Calculated properties

trigonal SrAgGaF6 (P-31c) | HSE06 | computed smallest valence-to-conduction band separation at the same k-point: 4.59 eV | computed band-gap energy (incl. SOC): 4.47 eV | computed minimum direct band gap with spin-orbit coupling: 4.47 eV
rhombohedral CdZn2S2Se (R3m) | PET-OMAD-S (machine-learned potential) | wavenumber of the lowest-lying optical phonon at the Brillouin zone centre (negative if imaginary): 40.33 cm^-1
orthorhombic Ba2AsS3Cl (Pnma) | r2SCAN+rVV10 | VBM-referenced center of mass of the occupied S 3p partial DOS: -1.82 eV | occupation n_3p per Cl atom: 5.8 | VBM-referenced center of mass of the occupied Cl 3p partial DOS: -2.89 eV
tetragonal Pt7InSb2 (I4/mmm) | r²SCAN | formation energy: -0.38 eV per atom
tetragonal Tl2TeBr6 (P4/mnc) | vdW-DF2 | cell length a: 7.588 Å | unit cell dimension c: 11.538 Å [measured: a = 7.468, c = 10.682 Å (diffraction)]
Ti3CrC4 (R-3m), neutral Ti vacancy (site 2 of 2), 32-atom cell, from the pure elements | PBEsol | defect formation energy: 8.91 eV
tetragonal AgMg2GaTe4 (I-42m), interstitial H atom, in the growth regime where the defect forms most readily | r2SCAN+rVV10 with HSE06 band edges | energy of formation for net charge +1 with the electron chemical potential at the VBM: 0.81 eV | energy of formation for net charge -1 with the electron chemical potential at the VBM: 2.95 eV
triclinic RbRuHCl6 (P-1) | r2SCAN+rVV10 | formation energy: -1.11 eV per atom
tetragonal FeCo2Ni (P4/mmm) | r²SCAN | occupation n_3d per Fe atom: 6.7 | centre of gravity of the occupied Fe 3d states with respect to the Fermi energy: -3.16 eV | occupation n_3d per Co atom: 7.8 | centre of gravity of the occupied Co 3d states with respect to the Fermi energy: -2.72 eV | occupation n_3d per Ni atom: 8.8 | centre of gravity of the occupied Ni 3d states with respect to the Fermi energy: -2.26 eV
CaCrF5 (P212121) | r2SCAN+U | magnetic moment at the Cr site: 2.37 μB
monoclinic Rb3Mn2Cl8 (C2/m) | HSE06 | computed VBM–CBM gap: 0.00 eV
tetragonal Nb3Cu5 (P4/mmm) | SevenNet-l3i5 (machine-learned potential) (remark: doubtful: it relaxed to a cell whose proportions differ from the given one's by over 8%) | volume per atom: 14.4 Å³ per atom